[PBE] TaAlPb₂O₆ [P4/mmm], +1% (001) biaxial strain: lowest optical phonon frequency at Γ (imaginary shown as negative) = -51.19 1/cm, mean high-frequency relative permittivity = 6.611, n_avg (long-wavelength limit, mean over directions) = 2.571
[HSE06] PdRb₂C₂ [Pbcn]: computed band gap = 2.64 eV [experimental value: PdRb2C2 (P-3m1): optical gap = 2.77 eV (at the absorption edge's inflection point, at an unstated temperature, by diffuse reflectance, on a powder)]
[r2SCAN] ScWB4 [Immm]: B0 = 271 GPa
[r2SCAN] V3GeC [Cmcm]: modulus of rigidity (G) = 105 GPa, Young's modulus E = 270 GPa
[r2SCAN] Ta₂Pb₃Sb₂O₁₃ [Cm]: ρ = 8.15 g cm⁻³, E_coh per atom = 5.41 eV atom⁻¹
[r2SCAN] (001) NaCl-type calcium monoselenide surface, 5.9-Å-thick slab: surface ionisation energy = 5.13 eV
[the learned potential PET-MAD, at its own relaxed structure and not DFT's] CuK₂O₂ [P4₂/mbc]: V0 (MLIP-relaxed structure) = 20.35 Å3/atom, formation energy from a machine learning potential at its own optimized geometries = -0.995 eV atom⁻¹, ΔE_MLIP vs. competing phases (all phases MLIP-relaxed) = 221 meV per atom
[r2SCAN] FeScP [Pnma]: ρ = 5.05 g cm⁻³, signed distance to the hull of all other phases (positive above) = 62 meV per atom, E_coh per atom = 5.09 eV atom⁻¹, DOS at the Fermi level = 0.19 per eV per atom
[r²SCAN+rVV10] Th₂O₂Te₃ [P4mm]: lowest Γ-point optical vibrational wavenumber = 49 1/cm, maximum phonon frequency ω_max at the Gamma point (no NAC) = 405 1/cm
[r2SCAN] Tl2SbF5 [Cmcm]: magnetic moment per atom = 0.00 μ_B/atom
[PBE+D3] Al3P2Sb [I-4m2], +0.8% biaxial strain in the (001) plane: volume per atom = 23.5 Å3/atom
[r2SCAN] betaII-lithium zinc orthosilicate: ρ = 3.54 g cm⁻³, signed distance to the hull of all other phases (positive above) = -36 meV per atom, E_coh per atom = 5.08 eV atom⁻¹
[diffusion Monte Carlo on cohesion (with LDA's fixed nodes)] ZrYO₂N [P6₃cm]: cohesive energy E_coh from diffusion quantum Monte Carlo = 7.38 eV atom⁻¹
[PBE] Zn₃MgO₄ [P4̄m2], nickel-for-zinc substitution (site 2 of 2), site fraction 1/12: a-axis lattice constant = 3.287 angstrom, c = 9.105 angstrom, average of the 4 shortest interatomic distances from the doping site = 1.977 angstrom, volume change per atom = -0.271 %
[r2SCAN] HfCaN₂ [R3̄m]: computed band gap = 0.87 eV
[PBEsol, Reuss's bound at 300 K] Tm4IrHg3 [Cmmm]: PBEsol Reuss bulk modulus KR at room temperature = 85.8 GPa